compound	symmetry	system	functional	result	observed
NaSr3SbO6	R-3c	-	r²SCAN	static dielectric constant 12	-
tetragonal HfRhCoAl	P4mm	cell parameters taken from TiRhCoAl	r²SCAN	phonon-limited resistivity at 300 K 25 μΩ cm	-
rhombohedral Fe$_{2}$In$_{2}$Cr$_{7}$S$_{16}$	R3m	-	r²SCAN	magnetic moment 0.7 μB per atom	-
orthorhombic Cs$_{4}$Rb$_{2}$(O$_{2}$)$_{3}$	Immm	-	r²SCAN	formation energy -1.1 eV per atom	-
bixbyite-type Cr$_{2}$O$_{3}$	-	-	r²SCAN+U	formation energy -2.3 eV per atom	Cr2O3 (R-3c): formation enthalpy = -1139.7 kJ/mol (298 K)
2H-Ag	-	+3% [1-100] uniaxial strain, lateral dimensions fixed	SCC-DFTB (tight binding)	lowest optical phonon at the zone centre (negative if imaginary) 39.62 cm⁻¹	-
Hf2TaC3	P-3m1	-	r²SCAN	elastic constant C33 548.9 GPa; elastic constant C44 225.6 GPa; Drude plasma energy (mean over directions) 5.263 eV; Drude plasma energy (in the basal plane) 5.382 eV; Drude plasma energy (along c) 5.018 eV; resistivity times mean free path, ρλ (mean over directions) 14.03 10⁻¹⁶ Ω m²	-
Hf3ZrN4	Pm-3m	-	r²SCAN	density 12.16 g/cm³; energy above competing phases 58 meV/atom; states at Fermi level 0.30 per eV per atom	-
cubic Ba$_{4}$PtCd$_{3}$	Im-3m	-	r²SCAN+rVV10	formation energy -0.4 eV per atom	-
AgBr2	C2/m	wavelength: 700, thickness: 10	r²SCAN	least plasma energy over polarisations 0.35 eV; width of the clear window above the lowest plasmon 0.61 eV; reflectance at 700 nm 40 %; plasmonic quality −ε1/ε2 at 700 nm 0.32; lightness L* 69; redness a* -3	-
cubic Hg$_{3}$Se$_{2}$F$_{2}$	I2$_{1}$3	-	r²SCAN+rVV10	formation energy -0.9 eV per atom	-
Ti	P6/mmm	at 3 GPa	MEAM (force field)	volume 17 Å³ per atom	Ti (P63/mmc) at ambient pressure: volume = 17.64 Å³/atom (diffraction)
orthorhombic NbTiMo$_{2}$	Cmmm	-	PET-OMat-S (machine-learned potential)	bulk modulus 187 GPa	-
tetragonal BaNi$_{2}$Si$_{2}$(001) slab	I4/mmm	spin-unpolarized	r²SCAN+rVV10	surface energy 1.1 J/m²	-
hexagonal Sc$_{2}$CBr	P6$_{3}$/mmc	-	r²SCAN	volume 17 Å³ per atom	-
monoclinic Lu$_{3}$YTe$_{6}$	C2/m	-	r²SCAN+rVV10	formation energy -1.5 eV per atom	-